First-principles data

Within r2SCAN+U + SOC, p-type transport in majindeite (Mo3Mg2O8) (remark: The holes are so heavy that they may hop rather than move in bands, which the calculation assumes) is found to have an absolute Seebeck coefficient S(T = 900 K) at doping level N = 1e+18 cm⁻³ of 866 μV/K, an absolute Seebeck coefficient S(T = 900 K) at doping level N = 1e+19 cm⁻³ of 668 μV/K, an absolute Seebeck coefficient S(T = 900 K) at doping level N = 1e+20 cm⁻³ of 470 μV/K and an absolute Seebeck coefficient S(T = 900 K) at doping level N = 1e+21 cm⁻³ of 269 μV/K.

Sn on Hf's site next to Sn on Hf's site in monoclinic HfO2 (P21/c) was studied in PBE0, where its pair binding energy (> 0 is attractive) for (Sn_Hf-Sn_Hf)[+1] from Sn_Hf[0] + Sn_Hf[+1] equals 0.08 eV, its pair binding energy (> 0 is attractive) for (Sn_Hf-Sn_Hf)[0] from Sn_Hf[0] + Sn_Hf[0] equals 0.04 eV and its pair binding energy (> 0 is attractive) for (Sn_Hf-Sn_Hf)[-2] from Sn_Hf[-2] + Sn_Hf[0] equals 0.22 eV.

Electrons as charge carriers in PtMgBa3O6 (R-3c, no. 167) was studied in HSE06 + SOC (remark: The electrons are so heavy that they may hop rather than move in bands, which the calculation assumes), where its absolute Seebeck coefficient S(T = 600 K) at doping level N = 1e+18 cm⁻³ equals -839 μV/K, its absolute Seebeck coefficient S(T = 600 K) at doping level N = 1e+19 cm⁻³ equals -640 μV/K, its absolute Seebeck coefficient S(T = 600 K) at doping level N = 1e+20 cm⁻³ equals -442 μV/K and its absolute Seebeck coefficient S(T = 600 K) at doping level N = 1e+21 cm⁻³ equals -244 μV/K.

Within r2SCAN shifted to the HSE06 gap, AlNa3P2 (Ibam, no. 72) is found to have an a-axis refractive index at 589 nm of 2.74, a refractive index nb at 589 nm of 2.77 and a refractive index at 589 nm for light polarized along c of 2.87.

The Mössbauer hyperfine parameters of 121Sb in Rh4ScLa2Sb3 (P-4m2, no. 115) was studied in r²SCAN, where its mean isomer shift δ with respect to InSb equals 2.36 mm/s.

Within r²SCAN, Ni5Sr (P6/mmm, no. 191) is found to have a single-crystal elastic constant C11 of 181 GPa, a single-crystal elastic constant C12 of 86.3 GPa, a single-crystal elastic constant C13 of 90.2 GPa, a single-crystal elastic constant C33 of 257 GPa and a single-crystal elastic constant C44 of 70.5 GPa.

Within PBEsol+D3(BJ), In2AlN3 (P3m1) (-3% biaxial strain in the (0001) plane, other dimensions held) is found to have a calculated min. direct gap of 0.325 eV.

Within r²SCAN, In3Lu (Pm-3m, no. 221) is found to have a PDOS(EF) of lutetium 5d orbitals per eV per atom of Lu of 0.58, a PDOS(EF) of lutetium 4f orbitals per eV per atom of Lu of 0.003, a PDOS(EF) of indium 5s orbitals per eV per atom of In of 0.14 and a PDOS(EF) of indium 5p orbitals per eV per atom of In of 0.27.

Within HSE06 + SOC, p-type transport in SnCdAg2Se2S2 (Fmm2, no. 42) is found to have an absolute Seebeck coefficient S(T = 600 K) at doping level N = 1e+18 cm⁻³ of 615 μV/K, an absolute Seebeck coefficient S(T = 600 K) at doping level N = 1e+19 cm⁻³ of 419 μV/K, an absolute Seebeck coefficient S(T = 600 K) at doping level N = 1e+20 cm⁻³ of 237 μV/K and an absolute Seebeck coefficient S(T = 600 K) at doping level N = 1e+21 cm⁻³ of 114 μV/K.

Within r2SCAN+rVV10, Sr2Ag4InBi3 (P-4m2) is found to have an imaginary dielectric function ε2 (interband only) at 0.5 eV of 51, an imaginary dielectric function ε2 (interband only) at 0.75 eV of 25, an imaginary dielectric function ε2 (interband only) at 1 eV of 20, an imaginary dielectric function ε2 (interband only) at 1.25 eV of 16, an imaginary dielectric function ε2 (interband only) at 1.5 eV of 14 and an imaginary dielectric function ε2 (interband only) at 2 eV of 13.

Within SevenNet-l3i5 (machine-learned potential), Al9Y2Ca (R-3m, no. 166) is found to have a C44 of 16.50 GPa, a Poisson's ratio (Voigt–Reuss–Hill average) of 0.368, a longitudinal sound velocity vl (polycrystalline) of 5.411 km/s, a speed of sound (shear waves, polycrystal) of 2.472 km/s and a Debye temperature (elastic) of 304.5 K.

When WFeO4 (P2/c) is measured, the volume is 11.31 Å³/atom (diffraction). wolframite-type WFeO4 was studied in LDA, where its cell volume per atom equals 10.3 Å³ per atom.

Within r2SCAN shifted to the HSE06 gap, PdBaO3 (P6_3cm, no. 185) is found to have a n(0) of 2.31, an ε_inf of 5.33, a refractive index n (λ = 589 nm) of 2.42, a long-wavelength refractive-index anisotropy of 0.310, a Δn at 589 nm of 0.353 and an Abbe number of 15.

Within SOGGA, HfSnK2Se4 (P2/m, no. 10) (+2.25% shear strain between [100] and [010]) is found to have a lowest optical-branch frequency at the BZ center (negative for an imaginary mode) of 54.98 1/cm.

C16H36Ag2N4O5 (C2, no. 5) was studied in r2SCAN+rVV10 shifted to the HSE06 gap, where its n(0) equals 1.61, its ε_inf equals 2.59, its refractive index n (λ = 589 nm) equals 1.63, its long-wavelength refractive-index anisotropy equals 0.050, its Δn at 589 nm equals 0.054 and its Abbe number equals 53.

Rh3Ni2Y5 (R-3m, no. 166) was studied in r²SCAN (remark: the magnetic order is undecided), where its magnetization M equals 0.00 μB per atom.